First-principles data

| formula | symmetry | functional | result | observed |
|---|---|---|---|---|
| Zr-Ru-Ga compound ZrRu6Ga5 | Cmmm, #65 | r2SCAN | formation energy relative to the convex hull 0.0 meV atom⁻¹; cohesion energy 5.25 eV per atom; DOS(EF) 0.78 per eV per atom; bare electronic specific heat coefficient γ 22.1 mJ/(mol K²); mass density 10.26 g cm⁻³ | - |
| manganese gallium nitride Mn7GaN2 | P4/mmm, #123 | r2SCAN | formation energy relative to the convex hull 3 meV atom⁻¹; cohesion energy 3.86 eV per atom; DOS(EF) 0.45 per eV per atom; bare electronic specific heat coefficient γ 10.6 mJ/(mol K²); mass density 6.43 g cm⁻³ | - |
| yttrium iron silicide YFe3Si2 | P6_3/mmc, #194 | r2SCAN | formation energy relative to the convex hull 0.0 meV atom⁻¹; cohesion energy 5.07 eV per atom; DOS(EF) 0.45 per eV per atom; bare electronic specific heat coefficient γ 6.36 mJ/(mol K²); mass density 5.78 g cm⁻³ | - |
| Rh4CuZnGa2 | P4/mmm | r2SCAN | formation energy relative to the convex hull 6 meV atom⁻¹; cohesion energy 4.64 eV per atom; DOS(EF) 0.49 per eV per atom; bare electronic specific heat coefficient γ 9.28 mJ/(mol K²); mass density 10.69 g cm⁻³ | - |
| Y5Ag2Bi | I4/mcm | r2SCAN | formation energy relative to the convex hull 10 meV atom⁻¹; cohesion energy 4.02 eV per atom; DOS(EF) 0.90 per eV per atom; bare electronic specific heat coefficient γ 17.04 mJ/(mol K²); mass density 6.57 g cm⁻³; formation energy per atom including spin-orbit coupling -0.433 eV per atom | - |
| barium nickel silicide BaNiSi | P2_13, #198 | r2SCAN | formation energy relative to the convex hull 25 meV atom⁻¹; cohesion energy 4.30 eV per atom; DOS(EF) 0.23 per eV per atom; bare electronic specific heat coefficient γ 1.62 mJ/(mol K²); mass density 5.50 g cm⁻³ | - |
| SrAuGe3 | I4mm | r2SCAN | formation energy relative to the convex hull 47 meV atom⁻¹; cohesion energy 3.78 eV per atom; DOS(EF) 0.25 per eV per atom; bare electronic specific heat coefficient γ 2.95 mJ/(mol K²); mass density 7.69 g cm⁻³; formation energy per atom including spin-orbit coupling -0.428 eV per atom | - |
| Ti-Rh-In compound Ti3Rh4In | Pmma, #51 | r2SCAN | formation energy relative to the convex hull 34 meV atom⁻¹; cohesion energy 5.54 eV per atom; DOS(EF) 0.82 per eV per atom; bare electronic specific heat coefficient γ 15.44 mJ/(mol K²); mass density 9.16 g cm⁻³ | - |
| RuO2 | Pa-3 | r2SCAN | formation energy relative to the convex hull 74 meV atom⁻¹; cohesion energy 5.11 eV per atom; DOS(EF) 0.41 per eV per atom; bare electronic specific heat coefficient γ 2.88 mJ/(mol K²); mass density 7.76 g cm⁻³ | RuO2 (P42/mnm): cohesive energy 5.02 eV per atom (heats of formation), Sommerfeld coefficient 5.13 mJ/(mol K²) (from 1.1 to 10 K, from the heat capacity, on a single crystal); RuO2 (tetragonal, P42/mnm): density 7.05 g/cm³ (298 K) |
| La-Cu-Au compound La4CuAu | Pnma, #62 | r2SCAN | formation energy relative to the convex hull 65 meV atom⁻¹; cohesion energy 4.15 eV per atom; DOS(EF) 1.00 per eV per atom; bare electronic specific heat coefficient γ 14.22 mJ/(mol K²); mass density 7.73 g cm⁻³; formation energy per atom including spin-orbit coupling -0.317 eV per atom | - |
| Sc-Zr-Sn compound ScZr2Sn2 | P4/mbm, #127 | r2SCAN | formation energy relative to the convex hull 92 meV atom⁻¹; cohesion energy 4.97 eV per atom; DOS(EF) 0.56 per eV per atom; bare electronic specific heat coefficient γ 6.60 mJ/(mol K²); mass density 6.67 g cm⁻³; formation energy per atom including spin-orbit coupling -0.587 eV per atom | - |
| Y-Sn compound Y5Sn4 | Pnma, #62 | r2SCAN | formation energy relative to the convex hull 0.0 meV atom⁻¹; cohesion energy 4.63 eV per atom; DOS(EF) 0.47 per eV per atom; bare electronic specific heat coefficient γ 9.99 mJ/(mol K²); mass density 5.97 g cm⁻³; formation energy per atom including spin-orbit coupling -0.893 eV per atom | - |
| Nd-Ni-In compound Nd4Ni7In8 | Cmmm, #65 | r2SCAN | formation energy relative to the convex hull 4 meV atom⁻¹; DOS(EF) 0.50 per eV per atom; bare electronic specific heat coefficient γ 22.4 mJ/(mol K²); mass density 8.35 g cm⁻³ | - |
| Mg-Zn-Sn compound Mg5Zn2Sn | I4/mcm, #140 | r2SCAN | formation energy relative to the convex hull 74 meV atom⁻¹; cohesion energy 1.93 eV per atom; DOS(EF) 0.37 per eV per atom; bare electronic specific heat coefficient γ 7.04 mJ/(mol K²); mass density 3.69 g cm⁻³; formation energy per atom including spin-orbit coupling -0.086 eV per atom | - |
| WRhPt2 | I-4m2 | r2SCAN | formation energy relative to the convex hull 27 meV atom⁻¹; cohesion energy 6.47 eV per atom; DOS(EF) 0.68 per eV per atom; bare electronic specific heat coefficient γ 6.40 mJ/(mol K²); mass density 18.95 g cm⁻³; formation energy per atom including spin-orbit coupling -0.261 eV per atom | - |
| Cr-Ru-Rh compound CrRuRh2 | Pmm2, #25 | r2SCAN | formation energy relative to the convex hull 27 meV atom⁻¹; cohesion energy 5.25 eV per atom; DOS(EF) 0.82 per eV per atom; bare electronic specific heat coefficient γ 7.68 mJ/(mol K²); mass density 11.06 g cm⁻³ | - |
| Mn3Pd3Pt2 | Cmmm | r2SCAN | formation energy relative to the convex hull 6 meV atom⁻¹; cohesion energy 4.72 eV per atom; DOS(EF) 0.43 per eV per atom; bare electronic specific heat coefficient γ 8.08 mJ/(mol K²); mass density 12.26 g cm⁻³; formation energy per atom including spin-orbit coupling -0.542 eV per atom | - |
| copper nickel telluride CuNiTe | F-43m, #216 | r2SCAN | formation energy relative to the convex hull 63 meV atom⁻¹; cohesion energy 3.67 eV per atom; DOS(EF) 0.51 per eV per atom; bare electronic specific heat coefficient γ 3.57 mJ/(mol K²); mass density 8.39 g cm⁻³; formation energy per atom including spin-orbit coupling -0.059 eV per atom | - |
| Ti3VZn2 | P4/mmm | r2SCAN | formation energy relative to the convex hull 3 meV atom⁻¹; cohesion energy 3.79 eV per atom; DOS(EF) 0.56 per eV per atom; bare electronic specific heat coefficient γ 7.86 mJ/(mol K²); mass density 5.78 g cm⁻³ | - |
| Ag3 Ge1 S4 | Pmn2_1, #31 | r2SCAN | formation energy relative to the convex hull 33 meV atom⁻¹; cohesion energy 3.26 eV per atom; DOS(EF) 0.72 per eV per atom; bare electronic specific heat coefficient γ 13.52 mJ/(mol K²); mass density 4.88 g cm⁻³ | - |
| Ti-Pt-In compound Ti2PtIn | P4/mmm, #123 | r2SCAN | formation energy relative to the convex hull 52 meV atom⁻¹; cohesion energy 4.97 eV per atom; DOS(EF) 0.56 per eV per atom; bare electronic specific heat coefficient γ 5.28 mJ/(mol K²); mass density 9.84 g cm⁻³; formation energy per atom including spin-orbit coupling -0.606 eV per atom | - |
| Y-Sc-Mg compound Y4ScMg | P4/mmm, #123 | r2SCAN | formation energy relative to the convex hull 45 meV atom⁻¹; cohesion energy 3.70 eV per atom; DOS(EF) 0.98 per eV per atom; bare electronic specific heat coefficient γ 13.92 mJ/(mol K²); mass density 3.88 g cm⁻³ | - |
| rubidium thallium arsenide Rb3Tl3As2 | Cmcm, #63 | r²SCAN+rVV10 | formation energy relative to the convex hull 0.0 meV atom⁻¹; cohesion energy 2.32 eV per atom; DOS(EF) 0.25 per eV per atom; bare electronic specific heat coefficient γ 4.72 mJ/(mol K²); mass density 6.21 g cm⁻³; formation energy per atom including spin-orbit coupling -0.359 eV per atom | - |
| cerium scandium silicide CeScSi | I4/mmm, #139 | r2SCAN | formation energy relative to the convex hull 4 meV atom⁻¹; cohesion energy 4.88 eV per atom; DOS(EF) 1.01 per eV per atom; bare electronic specific heat coefficient γ 7.17 mJ/(mol K²); mass density 4.77 g cm⁻³ | - |